First-principles data

Within HSE06, CuS7SnY3 in P63 is found to have a calculated band gap Eg of 2.55 eV.
Within r2SCAN+U, Fe2O7Rb8 in P21/c is found to have an average volume per atom of 21.6 Å³/atom.
AgHfTa in P4/nmm was studied in MACE-MPA-0 (machine-learned potential), where its C44 equals 64.57 GPa, its Poisson's ratio (Voigt–Reuss–Hill average) equals 0.345, its vL (polycrystal) equals 3.652 km s⁻¹, its vt (polycrystal) equals 1.775 km s⁻¹ and its Debye temperature from elastic constants equals 222.2 K.
Within r²SCAN, diaspore (AlO(OH)) in Pnma is found to have a bulk modulus K of 155 GPa. In the lab, it shows a bulk modulus of 145.3 GPa (ultrasonics by Haussühl).